According to r2SCAN meta-GGA, wurtzite ZnO (P63mc) has a volume of 12 Å³ per atom. As measured, it has a volume of 11.90 Å³/atom (293 K, diffraction).
At the r2SCAN meta-GGA level, MoSe2 (Pa-3, cubic) shows a volume of 21 Å³ per atom.
At the HSE06+D3 level, ZnPo (F-43m) shows a volume of 30 Å³ per atom. As measured, it has a volume of 31.39 Å³/atom (diffraction).
According to r²SCAN+D3(BJ), InGaSeTe (P3m1, trigonal) has a volume of 30 Å³ per atom.
According to r2SCAN meta-GGA, Rb2Sr(CO3)2 (R-3m, rhombohedral) has a volume of 16 Å³ per atom.
At the r2SCAN meta-GGA level, TiAgAl6 (P-6m2, hexagonal) shows a volume of 16 Å³ per atom.
According to r2SCAN meta-GGA, La7NdBi7IO32 (P1, triclinic) (no spin) has a volume of 15 Å³ per atom.
At the r²SCAN+U level, KAg2UCl8 (P-1, triclinic) shows a volume of 31 Å³ per atom.
According to r²SCAN+U, CsNiO2 (Cmce, orthorhombic) has a volume of 19 Å³ per atom.
At the r2SCAN meta-GGA level, Ti3C2 (C2/m) shows a volume of 12 Å³ per atom.
According to GGA-PBEsol, BaMg2Sb2 (P-3m1, trigonal) has a volume of 32 Å³ per atom. As measured, it has a volume of 31.92 Å³/atom (diffraction).
According to r2SCAN meta-GGA, La2MgPd4Sn3 (P-4m2, tetragonal) has a volume of 22 Å³ per atom.
At the MS-PBEl level, KNdO2 (R-3m, rhombohedral) shows a volume of 18 Å³ per atom.
According to optB88-vdW, Li2Ga2S3Se (C2, monoclinic) has a volume of 21 Å³ per atom.
At the r²SCANh level, Pb3Zn3(TeO6)(PO4)2 (P321) shows a volume of 14 Å³ per atom. In experiments on it, the volume is 13.74 Å³/atom (293 K, diffraction).
At the r²SCAN+rVV10 level, rock-salt LaTe shows a volume of 34 Å³ per atom. In the lab, it shows a volume of 33.32 Å³/atom (diffraction).
At the r²SCAN+rVV10 level, RuBr4 (P2/m) shows a volume of 27 Å³ per atom.
According to r²SCAN+rVV10, BaCo2P2 (I4/mmm, tetragonal) has a volume of 18 Å³ per atom.
According to r²SCAN+D3(BJ), Cl (R-3m) has a volume of 29 Å³ per atom. Experimentally, Cl (Cmce) has a volume of 29.12 Å³/atom (160 K, diffraction).
At the r²SCAN+rVV10 level, CuN3 (I41/amd) shows a volume of 11 Å³ per atom.
According to vdW-DF3-opt2, Mg3Te2S (Cc, monoclinic) (at 1 GPa) has a volume of 29 Å³ per atom.
At the GGA-PBEsol level, Mg4GeSe4S (Cm, monoclinic) shows a volume of 20 Å³ per atom.
At the r2SCAN meta-GGA level, AgIrF6 (C2/m, monoclinic) shows a volume of 15 Å³ per atom.
According to r²SCAN+rVV10, Li3PmTm2Te6 (C2/m) has a volume of 28 Å³ per atom.
According to r2SCAN meta-GGA, W2FeSn (I4/mmm, tetragonal) has a volume of 17 Å³ per atom.
According to r²SCAN+U, SrLaVO4 (Cc) has a volume of 14 Å³ per atom.
At the SevenNet-l3i5 (machine-learned potential) level, Pb4Cd2Te5Se (C2/m, monoclinic) shows a volume of 32 Å³ per atom.
At the r²SCAN+D3(BJ) level, C2H4As4 (Cc) shows a volume of 16 Å³ per atom.
According to r2SCAN meta-GGA, Al2Te2O7 (C2/c) has a volume of 14 Å³ per atom.
At the PET-OMat-S (machine-learned potential) level, CaPd2Zn2 (I4/mmm, tetragonal) shows a volume of 19 Å³ per atom.
According to HSE06 hybrid DFT, SrPdCuGe2 (I-4m2, tetragonal) has a volume of 19 Å³ per atom.
According to r²SCAN+rVV10, Cd7(BF4)2S6 (P-4, tetragonal) has a volume of 19 Å³ per atom.